Values from experiment

In the laboratory, Na2Si2S5 (Cmcm, 72 atoms per cell, diffraction) shows a volume of the conventional unit cell of 1670 Å³.
In the laboratory, VCrO4 (C2/m, 48 atoms per cell, 293 K, diffraction) shows a volume of the conventional unit cell of 560 Å³.
According to lab measurements, W (bcc, Im-3m, 2 atoms per cell) has a volume of the conventional unit cell of 32 Å³.
According to lab measurements, Bi6Cl7 (Pnnm, Z = 8, diffraction) has a volume of the conventional unit cell of 3030 Å³.
According to lab measurements, Ni17S18 (P3121, 105 atoms per cell, diffraction) has a volume of the conventional unit cell of 1470 Å³.
In the laboratory, Pb2SO5 (C2/m, Z = 4, diffraction) shows a volume of the conventional unit cell of 492 Å³.
According to lab measurements, ZnRh2O4 (Fd-3m, 56 atoms per cell, powder) has a volume of the conventional unit cell of 623 Å³.
In the laboratory, Cs3Hg20 (Pm-3n, 46 atoms per cell, diffraction) shows a volume of the conventional unit cell of 1300 Å³.
According to lab measurements, LuAuSn (MgAgAs type, F-43m, 12 atoms per cell) has a volume of the conventional unit cell of 283 Å³.
According to lab measurements, CuTi (γ, tetragonal, P4/nmm, Z = 2) has a volume of the conventional unit cell of 57 Å³.
In the laboratory, TaC (fcc, Fm-3m, Z = 4, 298 K) shows a volume of the conventional unit cell of 88 Å³.
In the laboratory, Ba3Nb6Si4O26 (P-62m, 39 atoms per cell, diffraction) shows a volume of the conventional unit cell of 554 Å³.